{"compound": "indium monoarsenide", "method": "HSEsol", "bulk modulus [GPa]": 63, "observed": "bulk modulus 58 GPa"}
{"compound": "Al1 Bi1 Hf2 Pt2", "space_group": "#122", "method": "DFT (r2SCAN)", "bulk modulus [GPa]": 141}
{"compound": "Rb2K2Mg2SnSi", "space_group": "Amm2", "method": "MACE-MPA-0 (machine-learned potential)", "bulk modulus [GPa]": 12}
{"compound": "Ba1 Pb3 S1 Se5 Sr2", "space_group": "#1", "method": "PET-MAD-S 1.6 (machine-learned potential)", "bulk modulus [GPa]": 46}
{"compound": "Ba5 Mg2 Zn1", "space_group": "#55", "method": "DFT (r2SCAN)", "bulk modulus [GPa]": 14}
{"compound": "Al1 Ge1 Pt5", "space_group": "#123", "method": "DFT (r2SCAN)", "bulk modulus [GPa]": 222}
{"compound": "MgNi3O4", "space_group": "Pm-3m", "method": "r²SCAN+U", "bulk modulus [GPa]": 201}
{"compound": "Sr7Pd4O15", "space_group": "Pc", "method": "DFT (r2SCAN)", "bulk modulus [GPa]": 108}